First-principles data

compound, space group, system, method, remark, result, experiment
Ca1 Hf1 Na2 Te4, P2/m, external pressure of 2 GPa, DFT-PBEsol, without LO-TO splitting, ω_max(Γ) 220 1/cm, -
SrScAsO, Pmc21, -, DFT (r2SCAN), elastically unstable, density ρ 3.74 g/cm^3, -
F6 H2 In2 Mg1, C2/m, spin-restricted, r2SCAN+rVV10, -, volume per atom 12 Å3/atom, -
amorphous Zn-Ga-Al-O (cation ratio Zn:Ga:Al = 65:23:12), -, -, r2SCAN+rVV10, a learned potential made the glass, density ρ 5.117 g/cm^3; elastic modulus (E) 93.719 GPa; mean cation coordination number 4.225; average bond length 1.935 Å; formation energy relative to the pure elements -1.891 eV/atom, -
ZrNiBN, P4/nmm, -, DFT (r2SCAN), -, optical reflectivity R at 450 nm 38 %; optical reflectivity R at 550 nm 44 %; optical reflectivity R at 633 nm 52 %; optical reflectivity R at 650 nm 53 %, -
Ce1 O1 P1 Ru1, P4/nmm, -, DFT (r2SCAN), -, bulk modulus 84.4 GPa, -
Ga1 Hf1 Ir1 Ru1, F-43m, at T = 600 K, DFT (r2SCAN), -, median phonon mean free path for heat conduction 13 nm; thermal-conductivity-weighted median phonon group velocity 2.1 km/s; κ-weighted median phonon relaxation time 6.7 ps, -
Cu1 Nb3 O8, P2₁/c, -, revTPSS, -, theoretical E_g (direct) 0.84 eV, "smallest direct gap = 1.45 eV (powder, optical absorption edge)"
Ga1 La4 Se2 Te1, P2/m, -, r2SCAN+rVV10, -, interband contribution to ε_2 at 3 eV 4.0; interband contribution to ε_2 at 5 eV 7.7, -
Nb3 S5, P1, hole transport, HSE06 + spin-orbit coupling, -, thermopower S with 1e+18 carriers/cm³ at 600 K 50 μV K⁻¹; thermopower S with 1e+19 carriers/cm³ at 600 K 52 μV K⁻¹; thermopower S with 1e+20 carriers/cm³ at 600 K 62 μV K⁻¹; thermopower S with 1e+21 carriers/cm³ at 600 K 34 μV K⁻¹, -
Pd8InSn2, C2/m, -, DFT (r2SCAN), -, CIELAB lightness 79; CIELAB red-green coordinate a* 1; b* 4; CIELAB chroma C* 4, -
Ca1 Sc1 Sn2, Amm2, -, DFT (r2SCAN), -, Ca 3d contribution to N(E_F) in states per eV per Ca atom 0.49; Sc 3d contribution to N(E_F) in states per eV per Sc atom 1.33; Sn 5s contribution to N(E_F) in states per eV per Sn atom 0.015; Sn 5p contribution to N(E_F) in states per eV per Sn atom 0.36, -
Cu2NiPaO6, C2/c, -, r2SCAN+U, -, electric field gradient V_zz at Cu -10.6 ×10²¹ V/m²; Cu-site field-gradient asymmetry parameter 0.46; Cu NQCC (absolute value) 56.2 MHz; highest ν_NQR(Cu) 29.1 MHz; electric field gradient V_zz at Ni -2.26 ×10²¹ V/m²; Ni-site field-gradient asymmetry parameter 0.03, -
Ge2 Pt1, Fm-3m, same cell size and shape as PtSn₂, hybrid DFT (HSE06), -, lowest optical-branch frequency at the BZ center (negative for an imaginary mode) 78.88 1/cm, -
Pt12 Ti1 Zn3, P4/mmm, -, DFT (r2SCAN), -, ⟨V_Bader⟩(Ti) 8.6 Å³; ⟨V_Bader⟩(Pt) 16.6 Å³; ⟨V_Bader⟩(Zn) 9.8 Å³, -
Fe1 Ga1 Ni1 O4, P4₁22, -, r2SCAN+U, -, electric field gradient V_zz at Ni 0.48 ×10²¹ V/m²; Ni-site field-gradient asymmetry parameter 0.66; Ni NQCC (absolute value) 1.86 MHz; highest ν_NQR(Ni) 0.995 MHz; electric field gradient V_zz at Fe 1.53 ×10²¹ V/m²; Fe-site field-gradient asymmetry parameter 0.51, -